| Element | Ionization energy (kJ/mol) |
|---|---|
| arsenic | 944 |
| iodine | 1008 |
| radium | 509 |
| lutetium | 524 |
| hafnium | 659 |
| thallium | 589 |
| actinium | 519 |
| titanium | 659 |
| selenium | 941 |
| neodymium | 533 |